DFT results

When ordered Mg0.5Zn0.5O [R3m] ((0001) in-plane biaxial strain of +1%) is calculated with PBE, the lattice constant a is 3.303 Å, the lattice constant c is 15.80 Å, the density is 4.060 g/cm³, the mean distance to the nearest neighbour is 1.998 Å, the shortest distance from Zn to its first shell of neighbours is 2.004 Å and the longest distance from Zn to its first shell of neighbours is 2.022 Å. When ordered Ga0.5Al0.5As0.25Sb0.75 [Pm] is calculated with r²SCAN, the lattice constant a is 7.390 Å, the lattice constant b is 4.268 Å and the lattice constant c is 7.393 Å. We ran PBEsol on La substituting for Y in YTaO4 [P21] (1 in 4) and found that its lattice constant a is 5.171 Å, its lattice constant b is 5.185 Å, its lattice constant c is 5.359 Å, its mean distance from the doped site to its 7 nearest neighbours is 2.417 Å and its change in volume per atom is 1.630 %. When the Au-In compound AuIn2 [Fm-3m] is calculated with PBEsol, the lattice constant a is 6.534 Å, the density is 10.16 g/cm³, the mean distance to the nearest neighbour is 2.829 Å, the shortest distance from In to its first shell of neighbours is 2.829 Å and the longest distance from In to its first shell of neighbours is 2.829 Å. Experiment gives it a = 6.51 Å (CaF2 type) and a density of 10.3 g/cm³. When the lanthanum gold germanide LaAuGe [P6_3mc] (uniaxial [0001] strain of +0.8%) is calculated with r²SCAN, the lattice constant a is 4.481 Å, the lattice constant c is 8.281 Å, the density is 9.422 g/cm³, the mean distance to the nearest neighbour is 2.803 Å, the shortest distance from Ge to its first shell of neighbours is 2.600 Å and the longest distance from Ge to its first shell of neighbours is 2.600 Å. Measurements on unstrained LaAuGe (P63mc) find a = 4.462, c = 8.161 Å (diffraction). When a freestanding sheet of BiSb3Se2Te4 (+1.6% in-plane uniaxial strain perpendicular to the shortest lattice vector) is calculated with PBEsol, the lattice constant a is 4.160 Å, the lattice constant b is 7.356 Å, the mean distance to the nearest neighbour is 2.968 Å, the height between the outermost atoms is 7.041 Å, the shortest distance from Se to its first shell of neighbours is 2.987 Å and the longest distance from Se to its first shell of neighbours is 3.044 Å. We ran PBEsol on InScSi2O7 [C2] and found that its lattice constant a is 6.571 Å, its lattice constant b is 8.582 Å, its lattice constant c is 4.717 Å and its β of the conventional cell is 102.7 °. We ran PBEsol on rock-salt NaF and found that its lattice constant a is 4.628 Å, its density is 2.813 g/cm³ and its mean distance to the nearest neighbour is 2.314 Å. In experiments on it, a = 4.629 Å (rock salt) and the density is 2.78 g/cm³ (villiaumite).